cadmium dichloride (CdCl2), freestanding sheet, parallel-stacked bilayer, Cl on top of Cl by DFT-LDA => interlayer binding energy of the bilayer 0.052 J m-2
barium manganese carbonate (BaMn(CO3)2) [P63/m, hexagonal] by r2SCAN+rVV10 => calculated direct band gap 3.06 eV
BaOs2P2 [I4/mmm, tetragonal] by r2SCAN meta-GGA => phonon-limited resistivity along the most conductive direction at 300 K 22.88 μΩ·cm, ratio of the resistivity along the least conductive direction to that along the most conductive 2.67, Ziman resistivity ρe-ph at T = 77 K (r²SCAN) 4.95 μΩ·cm, r2SCAN phonon-limited TCR at 300 K 0.37 % per K, τ_Drude (300 K, r2SCAN) 15.4 fs, r2SCAN plasma frequency 3.31 eV
3R-zirconium(II) chloride [R3m, rhombohedral] by r2SCAN meta-GGA => E_f -2.0 eV/atom [experiment: ZrCl2 (phase not stated): formation enthalpy -124 kcal/mol]
allabogdanite (Fe2P) [Pnma], double counting: fixed, kelvin: 600 by PBEsol+DMFT at 600 K with a fixed double counting, paramagnetic => calculated paramagnetic-phase band gap from dynamical mean-field theory 0.0 eV, mass enhancement m*/m from DFT+DMFT 3.0, γ_DMFT per f.u. 44.6 mJ/(mol K²), DMFT long-time local moment along one axis in the paramagnetic state, maximum over sites 1.6 μ_B, highest DMFT-calculated instantaneous local moment along the quantization axis 2.22 μ_B [experiment: Fe2P (P-62m): band gap 0 eV (metallic, no gap)]
CuTe2I [P21/c, monoclinic] by r2SCAN+rVV10 => effective hole mass mh* along the direction of largest mass 2.12 m₀, splitting between the top two valence bands at the VBM 0.25 eV, closest approach in energy of the next band to the lowest conduction band in the vicinity of the CBM 0.00 eV, minimum splitting between the top two valence bands near the VBM 0.00 eV
(010)-oriented ordered Ga0.5Al0.5As surface [Pmc21, orthorhombic], d_slab = 20.8 Å by DFT (PBEsol) => calculated smallest direct gap 1.118 eV
CsCl-type YZn, +3% [001] uniaxial strain by DFT (PBEsol) => mean atomic volume 22 Å^3/atom [experiment: unstrained YZn (Pm-3m): volume 22.90 Å³/atom (diffraction)]
SrMgPF [P4/nmm, tetragonal] by r2SCAN+rVV10 => density 3.44 g/cm^3, energy of cohesion 4.36 eV/atom
Li5GeN3 [C2221, orthorhombic] by r2SCAN+rVV10 => mean atomic volume 9 Å^3/atom
Ti3InN [Pm-3m] by DFT (PBE) => E_f -0.9 eV/atom
dipalladium silicide (Pd2Si) [Fm-3m, cubic], (001)-plane biaxial strain: +1.5%, cell clamped out of plane by DFT (PBEsol) => lowest Γ-point phonon frequency excluding acoustic modes (imaginary reported as negative) 176.7 cm⁻¹
CsCl-type MgPd [Pm-3m, cubic] by r2SCAN meta-GGA => bulk modulus B 104 GPa
KCu2ClF5 [Cc, monoclinic] by r2SCAN+rVV10 => maximal altermagnetic spin-splitting energy 0.25 eV, average AM spin splitting 0.086 eV, altermagnetic (AM) stabilisation energy ΔE = min(E_non-AM) − min(EAM) 2.9 meV per magnetic atom
strontium metaplumbate (SrPbO3) [Cmcm, orthorhombic], temperature: 300 by r2SCAN meta-GGA => maximum directional lattice thermal conductivity at 300 K from the Boltzmann transport equation with r2SCAN 11.84 W/m-K, lattice thermal conductivity along the least conductive direction at 300 K (r2SCAN) 5.61 W/m-K, maximum-to-minimum directional phonon thermal conductivity ratio at 300 K from the r²SCAN functional 2.1, Tr(κL)/3 of the isotopically pure material at 300 K (BTE, r2SCAN functional) 8.37 W/m-K, average phonon linewidth-to-frequency ratio at 300 K from the Boltzmann transport equation with r2SCAN 2.1 %, phonon mean free path at which the normalized cumulative κL reaches 0.5 (BTE with r2SCAN, T = 300 K) 24.1 nm
In [I4/mmm], +0.5% biaxial strain in the (001) plane by r2SCAN meta-GGA => DOS within ~0.2 eV of EF 0.432 states/eV per atom, mean carrier speed at the Fermi energy 15.72 10⁵ m/s, ħω_p (directional average) 10.85 eV, ωp (basal plane) 11.08 eV, free-carrier plasma energy in the c direction 10.37 eV, orientationally averaged ρλ figure of merit 7.060 10⁻¹⁶ Ω m² [experiment: unstrained In (I4/mmm): plasma energy 10.9 eV (unrestricted Drude plus two-Lorentz fit)]